According to r2SCAN, Ac<sub>2</sub>S<sub>4</sub>Yb (I-42d, #122) has a magnetic moment per atom of 0.00 μB/atom. At the PBEsol level, In<sub>3</sub>Lu (Pm-3m, #221) shows a room-temperature resistivity of 11.9 μΩ cm. Measurements on it find a resistivity of 13.6 μΩ cm (AuCu3 type, single crystal, 300 K, four-probe dc). At the r2SCAN+rVV10 level, Cl<sub>3</sub>Zr (C2/m, #12) shows a formation energy per atom of -2.11 eV per atom. Measurements on Cl3Zr (phase not stated) find a formation enthalpy of -171 kcal/mol (298 K). According to PBEsol, HgF2 (Fm-3m) (-0.8% uniaxial strain along [111]) has a lowest ω<sub>opt</sub>(Γ) (< 0 if imaginary) of 189.6 cm^-1. At the PBEsol level, Pb<sub>2</sub>PdZr<sub>6</sub> (P-62m, #189) shows a ρ<sub>calc</sub> of 8.99 g/cc and a density of states at the Fermi level of 0.94 per eV per atom. At the r2SCAN level, Fe<sub>4</sub>PrY (F-43m, #216) shows a ρ<sub>calc</sub> of 7.31 g/cc, an E<sub>compound</sub> − E<sub>competing</sub> phases of 148 meV per atom and a density of states at the Fermi level of 0.78 per eV per atom. According to r2SCAN, N<sub>3</sub>NbTa<sub>2</sub> (P-6, #174) has a lowest ω<sub>opt</sub>(Γ) (< 0 if imaginary) of 151.2 cm^-1. According to HSE06, ClCs<sub>2</sub>F<sub>3</sub>Pd (Amm2, #38) has a computed energy gap of 3.89 eV. At the r2SCAN level, BiK<sub>4</sub>P<sub>3</sub>Zn<sub>4</sub> (Pmm2, #25) shows a ρ<sub>calc</sub> of 3.75 g/cc, an E<sub>compound</sub> − E<sub>competing</sub> phases of 37 meV per atom and a cohesive energy of 2.31 eV per atom. At the PBE+U level, tetragonal O<sub>3</sub>PbTi (P4mm, #99) (-1.6% isotropic strain within the (001) plane) shows a volume per atom of 13.3 A^3/atom. When unstrained O3PbTi (P4mm) is measured, the volume is 12.63 Å³/atom (diffraction). At the r2SCAN level, CaHgSb<sub>2</sub> (P4/nmm, #129) shows a ρ<sub>calc</sub> of 7.37 g/cc, an E<sub>compound</sub> − E<sub>competing</sub> phases of 72 meV per atom, a cohesive energy of 2.40 eV per atom and a density of states at the Fermi level of 0.20 per eV per atom. At the r2SCAN+D3 level, Se (C2/c, #15) shows a ρ<sub>calc</sub> of 5.34 g/cc and an E<sub>compound</sub> − E<sub>competing</sub> phases of 175 meV per atom. When Se (phase not stated) is measured, the density is 4.81 g/cm³ (printed as specific gravity).